Computed values

| formula | symmetry | system | functional | entropy at 298.15 K [J/(mol K)] | lab value |
|---|---|---|---|---|---|
| S1 Ti1 | P6_3/mmc | - | PET-OMAD-S (machine-learned potential) | 43.10 | standard entropy 56.48 J/(mol K) (298 K) |
| θ-Al2Cu | I4/mcm | at 3 GPa | GGA-PBEsol | 81.18 | - |
| anti-CdCl2-type Cs2O | - | at 4.5 GPa | GGA-PBEsol | 128.94 | Cs2O (R-3m) at ambient pressure: standard entropy 146.9 J/(mol K) (298.15 K, evaluated compilation) |
| AlB2-type VB2 | P6/mmm | - | GGA-PBEsol | 30.69 | standard entropy 30.12 J/(mol K) (298.15 K) |
| B1 In1 N2 | P-4m2 | - | PET-OMAD-S (machine-learned potential) | 54.80 | - |
| Te2 Tl1 Y1 | R-3m | - | GGA-PBEsol | 198.16 | - |
| Ca1 Cd2 Sb2 | P-3m1 | - | GGA-PBEsol | 225.75 | - |
| As2 Mg2 Sr1 | P-3m1 | - | PET-OMAD-S (machine-learned potential) | 165.25 | - |